DFT results

With r2SCAN meta-GGA, we obtain for orthorhombic Mn3Pt2Rh3 (Cmmm) a max. atomic-sphere spin moment ms of 3.88 μ_B.
With r2SCAN+U+rVV10, we obtain for tetragonal Cl5MnRbTl2 (I4/mcm) a max. atomic-sphere spin moment ms of 4.31 μ_B.
With r2SCAN meta-GGA, we obtain for RhPt4 (R-3m) a max. atomic-sphere spin moment ms of 1.06 μ_B.
Calculations on LaY2Ni6 (P6/mmm) with r2SCAN meta-GGA yield a max. atomic-sphere spin moment ms of 0.41 μ_B.
With r2SCAN meta-GGA, we obtain for tetragonal AlSc8 (I4/mmm) a max. atomic-sphere spin moment ms of 0.40 μ_B and a min E(other magnetic orders) − min E(altermagnetic orders) of -24 meV per magnetic atom.
Calculations on monoclinic MnO6Sb2 (C2/m) with r2SCAN+U yield a max. atomic-sphere spin moment ms of 4.04 μ_B. Experimentally, MnO6Sb2 (P321) has an ordered moment of 4.12 μB (for Mn, 6 K, neutron powder diffraction).
Calculations on Ti2TaPt9 (P4/mmm) with r2SCAN meta-GGA yield a max. atomic-sphere spin moment ms of 0.28 μ_B.
Calculations on orthorhombic AsHfMn (Pnma) with r2SCAN meta-GGA yield a max. atomic-sphere spin moment ms of 2.92 μ_B, an average spin splitting in the highest 1 eV of occupied states of 0.078 eV, an average spin splitting within 1 eV above the conduction band minimum of 0.099 eV, a maximal spin polarization P of the charge current of 30 % and a min E(other magnetic orders) − min E(altermagnetic orders) of 15 meV per magnetic atom.
Calculations on triclinic As2NaO7Pu (P1) with r2SCAN+U yield a max. atomic-sphere spin moment ms of 2.54 μ_B.
Calculations on monoclinic NiO4Se (C2/c) with r2SCAN+U yield a max. atomic-sphere spin moment ms of 1.70 μ_B, an average spin splitting in the highest 1 eV of occupied states of 0.037 eV, an average spin splitting within 1 eV above the conduction band minimum of 0.010 eV and a min E(other magnetic orders) − min E(altermagnetic orders) of -0.1 meV per magnetic atom.
Calculations on orthorhombic Mg14O16VZn (Pmmm) with r2SCAN+U yield a max. atomic-sphere spin moment ms of 2.19 μ_B.
With r2SCAN meta-GGA, we obtain for Y3CoAu (C2/m) a max. atomic-sphere spin moment ms of 0.97 μ_B.
With r2SCAN+U, we obtain for monoclinic AlNiO4Zn (C2/c) a max. atomic-sphere spin moment ms of 1.00 μ_B, an average spin splitting in the highest 1 eV of occupied states of 0.070 eV, an average spin splitting within 1 eV above the conduction band minimum of 0.078 eV and a min E(other magnetic orders) − min E(altermagnetic orders) of 1.5 meV per magnetic atom.
Calculations on orthorhombic PdPtTi2 (Cmmm) with r2SCAN meta-GGA yield a max. atomic-sphere spin moment ms of 0.63 μ_B and a min E(other magnetic orders) − min E(altermagnetic orders) of -42 meV per magnetic atom.
With r2SCAN meta-GGA, we obtain for tetragonal Au4ScTi (P4/mmm) a max. atomic-sphere spin moment ms of 0.52 μ_B.
With r2SCAN meta-GGA, we obtain for Hf2NbMn3 (Amm2) a max. atomic-sphere spin moment ms of 3.25 μ_B.
With r2SCAN meta-GGA, we obtain for trigonal IrO6YZr (P-31c) a max. atomic-sphere spin moment ms of 0.81 μ_B.
Calculations on Li3FeN2 (Ibam) with r2SCAN meta-GGA yield a max. atomic-sphere spin moment ms of 2.97 μ_B.
With r2SCAN meta-GGA, we obtain for tetragonal Al2Ti9Zn (P4/mmm) a max. atomic-sphere spin moment ms of 0.56 μ_B and a min E(other magnetic orders) − min E(altermagnetic orders) of -3.2 meV per magnetic atom.
With r2SCAN meta-GGA, we obtain for cubic AuNV3 (Pm-3m) a max. atomic-sphere spin moment ms of 1.11 μ_B.
With r2SCAN meta-GGA, we obtain for CrPd6Sn (P4/mmm) a max. atomic-sphere spin moment ms of 3.40 μ_B.
Calculations on CrTaO4 (P21/c) with r2SCAN+U yield a max. atomic-sphere spin moment ms of 2.46 μ_B and a min E(other magnetic orders) − min E(altermagnetic orders) of -11 meV per magnetic atom.
Calculations on tetragonal MnOSb (P4/nmm) with r2SCAN+rVV10 yield a max. atomic-sphere spin moment ms of 3.71 μ_B and a min E(other magnetic orders) − min E(altermagnetic orders) of -159 meV per magnetic atom.
Calculations on rhombohedral Fe2O8Ra3 (R-3m) with r2SCAN+U yield a max. atomic-sphere spin moment ms of 2.36 μ_B.